Compound, Symmetry, Method, Remark, Result, experimental value
HgF2, "Fm-3m, cubic", hybrid DFT (HSE06), -, calculated min. direct gap 2.90 eV; calculated fundamental gap including spin–orbit effects 2.48 eV; calculated direct band gap with SOC 2.48 eV, -
NaScB2O5, "P21/c, monoclinic", hybrid DFT (HSE06), -, calculated min. direct gap 7.05 eV; calculated fundamental gap including spin–orbit effects 7.01 eV, -
CuRh2F11, "Iba2, orthorhombic", hybrid DFT (HSE06), -, calculated min. direct gap 0.56 eV, -
simonite TlHgAs3S6, -, DFT (r2SCAN), -, calculated min. direct gap 1.89 eV; calculated fundamental gap including spin–orbit effects 1.80 eV, -
Li3TeSe3Cl, "R3m, rhombohedral", hybrid DFT (HSE06), -, calculated min. direct gap 2.75 eV; calculated fundamental gap including spin–orbit effects 2.54 eV, -
Na2ThNpN4, "P2/m, monoclinic", DFT (r2SCAN), -, calculated min. direct gap 1.01 eV; calculated fundamental gap including spin–orbit effects 0.68 eV, -
CuMoO4-III, "P-1, triclinic", hybrid DFT (HSE06), -, calculated min. direct gap 3.37 eV, -
HgInAlS4, "I-4, tetragonal", HSE06+D3, -, calculated min. direct gap 2.81 eV; calculated fundamental gap including spin–orbit effects 2.79 eV; density ρ 4.89 g/cc; energy above the convex hull of competing phases 50 meV per atom, -
RbLaTa2O7, "P4/mmm, tetragonal", DFT (r2SCAN), -, calculated min. direct gap 2.99 eV; calculated fundamental gap including spin–orbit effects 2.84 eV, "optical gap = 3.88 eV (roughly, at an unstated temperature, from a Tauc plot, on a powder)"
Hg5Ga2S8, "I-4m2, tetragonal", hybrid DFT (HSE06), -, calculated min. direct gap 1.52 eV, -
AgAlTe2, "I-42d, tetragonal", hybrid DFT (HSE06), -, calculated min. direct gap 2.07 eV; calculated fundamental gap including spin–orbit effects 1.86 eV, "band gap = 2.35 eV (chalcopyrite), band gap = 2.2 eV (chalcopyrite)"
Na2Tl2P2Se6, "C2/m, monoclinic", r2SCAN+rVV10, -, calculated min. direct gap 1.63 eV; calculated fundamental gap including spin–orbit effects 1.49 eV, -
Cs2IrOCl5, "Cmcm, orthorhombic", hybrid DFT (HSE06), -, calculated min. direct gap 2.87 eV, -
Ac2NCl3, "Ibam, orthorhombic", hybrid DFT (HSE06), -, calculated min. direct gap 4.33 eV; calculated fundamental gap including spin–orbit effects 4.26 eV; calculated direct band gap with SOC 4.28 eV, -
Dy(H2PO2)3, "C2/m, monoclinic", hybrid DFT (HSE06), 4f levels left out, calculated min. direct gap 6.77 eV, -
LiCrV(P2O7)2, P1, hybrid DFT (HSE06), -, calculated min. direct gap 2.66 eV, -